r2SCAN+U+rVV10 predicts that lithium cobalt vanadium oxide (LiCoVO4) (Imma) has a largest atomic magnetic moment of 2.59 μ_B, a magnetic polarization J of 0.00 T and a FM stabilisation energy against the most favourable competing order of -5 meV per magnetic atom.
r2SCAN+rVV10 predicts that Dy3CdC (Pm-3m) has a ρ_calc of 8.65 g/cm³ and a Fermi-level density of states of 0.56 per eV per atom.
r²SCAN predicts that CuFe5S8 (C2) has a ρ_calc of 3.53 g/cm³, an energy relative to competing phases of 47 meV per atom and a cohesive energy per atom of 4.12 eV per atom.
r²SCAN predicts that bcc elemental chromium (at p = 6 GPa) has a mean atomic volume of 11.0 Å^3/atom. Measurements on Cr (Im-3m) at ambient pressure find a volume of 11.99 Å³/atom (diffraction).